## L12 Cu₃Au (space group Pm-3m, cubic)
r2SCAN+rVV10 results
isotropic modulus of rigidity: 55.3 GPa
Young's modulus (isotropic average): 150 GPa
ν (polycrystalline): 0.354
C11: 213 GPa
C12: 149 GPa
C13: 149 GPa
measured: C11 = 187 GPa (L1_2, single crystal, 298 K), C12 = 135 GPa (L1_2, single crystal, 298 K); Cu3Au (fcc, Fm-3m): Young's modulus = 114.74 GPa (polycrystal)

## titanium tin carbide MAX phase (space group P6₃/mmc, hexagonal)
HSEsol results
isotropic modulus of rigidity: 109 GPa
Young's modulus (isotropic average): 267 GPa
ν (polycrystalline): 0.218
C11: 306 GPa
C12: 97.2 GPa
C13: 77.5 GPa
measured: shear modulus = 83.9 GPa, Young's modulus = 207.4 GPa, Poisson's ratio = 0.24

## face-centered cubic strontium
revPBE results
isotropic modulus of rigidity: 5.34 GPa
Young's modulus (isotropic average): 13.7 GPa
ν (polycrystalline): 0.282
C11: 13.7 GPa
C12: 8.9 GPa
C13: 8.9 GPa
measured: shear modulus = 6.08 GPa, Young's modulus = 15.6 GPa, Poisson's ratio = 0.28 (fcc, polycrystal, derived from measured elastic moduli), C11 = 14.7 GPa (single crystal, 298 K), C12 = 9.9 GPa (single crystal, 298 K)

## gray arsenic
SCAN results
isotropic modulus of rigidity: 27.1 GPa
Young's modulus (isotropic average): 65.7 GPa
ν (polycrystalline): 0.212
C11: 140 GPa
C12: 46.3 GPa
C13: 28.3 GPa
measured: Young's modulus = 39 GPa, C11 = 130 GPa (trigonal, single crystal, 298 K), C12 = 19.7 GPa (α-As), C13 = 64.3 GPa (single crystal, ultrasonic pulse echo)

## CeRu4Sb12 (space group Im-3)
r2SCAN+D3 results
isotropic modulus of rigidity: 61.1 GPa
Young's modulus (isotropic average): 154 GPa
ν (polycrystalline): 0.262
C11: 219 GPa
C12: 52.5 GPa
C13: 52.5 GPa
measured: C11 = 155 GPa (filled skutterudite, single crystal, 4.2 K, ultrasonic phase comparison)

## thallium arsenic selenide (space group R3m, rhombohedral)
DFT-HSE06 results
isotropic modulus of rigidity: 3.53 GPa
Young's modulus (isotropic average): 9.74 GPa
ν (polycrystalline): 0.379
C11: 18.9 GPa
C12: 10.8 GPa
C13: 11.1 GPa
measured: C11 = 33.9 GPa (acoustic velocity)

## hcp holmium (space group P6₃/mmc, hexagonal)
PBE+D3 results
isotropic modulus of rigidity: 28.4 GPa
Young's modulus (isotropic average): 69.9 GPa
ν (polycrystalline): 0.231
C11: 77.6 GPa
C12: 21.3 GPa
C13: 25.7 GPa
measured: shear modulus = 26.3 GPa (hexagonal), Young's modulus = 65 GPa (polycrystal, 298 K), Poisson's ratio = 0.231 (298 K), C11 = 76.5 GPa (hexagonal, single crystal, 298 K), C12 = 26 GPa (α, hcp, single crystal, 300 K, adiabatic), C13 = 21 GPa (295 K, measured values compiled by Hearmon)

## bixbyite lutetium sesquioxide
optB88-vdW results
isotropic modulus of rigidity: 70.2 GPa
Young's modulus (isotropic average): 183 GPa
ν (polycrystalline): 0.304
C11: 235 GPa
C12: 116 GPa
C13: 116 GPa
measured: shear modulus = 69.31 GPa (Mn2O3 type, polycrystal, 293 K, 96% dense, resonance), Young's modulus = 200 GPa (ceramic), Poisson's ratio = 0.3 (ceramic)